compound	symmetry	case	expt.	theory	result
XA-type Fe2CoSi	-	+2% biaxial strain in the (001) plane	unstrained Fe2CoSi (F-43m): saturation moment per atom 1.3 μB (polycrystal, 1.8 K, SQUID magnetometry)	DFT-r2SCAN	magnetic moment 1.36 μB/atom
LaAgGa	C2/m	-	-	DFT-r2SCAN	bulk modulus 62 GPa
TiO2(101) (anatase structure) with an Ag(111) overlayer	-	-	Ag on TiO2: Schottky barrier for electrons 0.9 eV (approximate, junction annealed in air at 250 C, I-V)	r2SCAN+rVV10 with HSE06 band edges	electron barrier 0.20 eV
Sc4RhZn	F-43m	-	-	DFT-r2SCAN	interband ε2 (3 eV) 11; interband ε2 (5 eV) 6.1
Sr3B2N4	Immm	-	-	DFT-r2SCAN	mean Bader basin volume (Sr) 18.2 Å³; mean Bader basin volume (B) 3.7 Å³; mean Bader basin volume (N) 20.6 Å³
HfZrCdC	C2/m	2 + 2 superlattice	-	DFT-r2SCAN	density of states within about 0.4 eV of the Fermi level 0.377 states/eV per atom
AgAlTeSe	I212121	-	-	r2SCAN+rVV10	elastic constant (C44) 20.5 GPa; elastic constant (C55) 19.2 GPa; elastic constant (C66) 24.1 GPa
Sr2RhCdN	P4/mmm	on the lattice of Sr2RhZnN	-	DFT-PBEsol	density of states within about 0.2 eV of the Fermi level 0.379 states/eV per atom; shear modulus (Hill average) 39.11 GPa; Young's modulus (Hill average) 100.7 GPa; elastic constant C11 131.9 GPa; elastic constant C12 16.47 GPa; elastic constant C13 45.03 GPa